First-principles data

triclinic Y2SiO4(CO3) (P-1, triclinic), for T = 300 K by r2SCAN → lattice thermal conductivity κ_L of an individual 100 nm crystallite along the a axis 3.8 W m⁻¹ K⁻¹, phonon thermal conductivity in the b direction inside one 100 nm grain 3.4 W m⁻¹ K⁻¹, single-grain lattice thermal conductivity κ_l (c axis, 100 nm grain) 3.0 W m⁻¹ K⁻¹
tetragonal La2CoCuN (P4/mmm, tetragonal) by r2SCAN → paramagnetic Curie–Weiss temperature 462 K
orthorhombic LaPd4Zn (Cmmm, orthorhombic) by MACE-MPA-0 (machine-learned potential) → ΔH_f -0.72 eV atom⁻¹
monoclinic Li2Ca2IrO6 (C2/m, monoclinic) by r2SCAN → energy above hull (E_hull) 89 meV atom⁻¹, cohesive energy per atom 4.91 eV atom⁻¹, D_calc 4.53 g/cc, formation energy per atom including spin-orbit coupling -2.054 eV atom⁻¹
tetragonal Sc5Co4Sn (P4/mmm, tetragonal) by r2SCAN (remark: doubtful: it relaxed to a cell whose proportions differ from the given one's by over 8%) → magnetization M 0.17 μ_B/atom
monoclinic Ca3BiP (P2_1/m, monoclinic) by r2SCAN+rVV10 → energy above hull (E_hull) 75 meV atom⁻¹, cohesive energy per atom 3.70 eV atom⁻¹, D_calc 3.79 g/cc, formation energy per atom including spin-orbit coupling -1.137 eV atom⁻¹
GdScS3 (Pnma), on the r2SCAN structure by r2SCAN0 → theoretical E_gap 3.74 eV; vs experimental value: band gap 2.1 eV (optical band gap)
orthorhombic SrGa2Si4(021) surface (Cmc2_1, orthorhombic) by r2SCAN → surface energy per unit area 1.12 J m-2
monoclinic BaCaSr2Zn2Bi4 (Cm, monoclinic) by B3PW91 → theoretical direct band gap 0.531 eV
monoclinic Cs2Pu3Br8 (C2/m, monoclinic) by HSE06 → theoretical E_gap 0.40 eV
ThCr2Si2-type SrCo2P2 (I4/mmm) by r2SCAN → saturation magnetisation μ_0M_s 0.16 T, spin polarisation P(E_F) 29 %
C28H10F10 (P-1) by HSE06 → theoretical smallest direct band-gap energy E_g,dir 3.23 eV, theoretical electronic band gap E_g with SOC included 3.20 eV
Ba2Mg4PdPt (Pm) by HSEsol → theoretical E_gap 0.00 eV
orthorhombic Ba4AuZn3 (Pmm2, orthorhombic) by r2SCAN → interband imaginary permittivity ε″ at 0.5 eV 58, interband imaginary permittivity ε″ at 0.75 eV 33, interband imaginary permittivity ε″ at 1 eV 26, interband imaginary permittivity ε″ at 1.25 eV 24, interband imaginary permittivity ε″ at 1.5 eV 19, interband imaginary permittivity ε″ at 2 eV 12
trigonal FeCoGa (P-3m1, trigonal) by r2SCAN → G 48 GPa, E-modulus 131 GPa
tetragonal SrIrGeSi2 (I4mm, tetragonal) by r2SCAN → G 51.1 GPa, E-modulus 132 GPa, Poisson ratio 0.29, D_calc 7.20 g/cc, hydrostatic bulk modulus 107 GPa, universal anisotropy index A^U 0.06
rhombohedral Ba2AgSi (R3m, rhombohedral) by r2SCAN+rVV10 → electron count per formula unit in the interstitial region 0.19
monoclinic CaMgV2O7 (C2, monoclinic) by r2SCAN → G_H 28.53 GPa, Young's modulus (Voigt–Reuss–Hill average) 77.17 GPa, ν_H 0.352, longitudinal wave velocity of the polycrystalline aggregate 6.267 km/s, shear sound speed (polycrystalline) 2.993 km/s
triclinic C4H9N4Sb (P-1, triclinic) by r2SCAN+rVV10 → bulk modulus B 10 GPa
orthorhombic Ca6Pd5Zn (Immm, orthorhombic) by r2SCAN → (ρλ)_max (worst transport axis) 20.6 ×10⁻¹⁶ Ω m²
orthorhombic Sr3WN4 (Pmn2_1, orthorhombic) by r2SCAN → refractive index for polarisation parallel to the a-axis 2.153, refractive index for light polarized along the b axis 2.134, n (E ∥ c) 2.158
rhombohedral NaTaN2 (R-3m, rhombohedral), valence-band holes by r2SCAN + SOC → (S²σ/τ)_max at T = 300 K 20 ×10¹⁰ W/(m K² s), (S²σ/τ)_max at T = 600 K 59 ×10¹⁰ W/(m K² s), (S²σ/τ)_max at T = 900 K 99 ×10¹⁰ W/(m K² s)
tetragonal BaAl2Te4 (P4/nbm, tetragonal) by r2SCAN+rVV10 shifted to the HSE06 gap → ordinary-ray index of refraction at a wavelength of 589 nm 2.67, refractive index at 589 nm for light polarized along c 2.88
Zr3Au on SiGe(001) by r2SCAN with HSE06 band edges (remark: this method failed its lab check) → electron barrier height 0.43 eV, hole barrier height 0.61 eV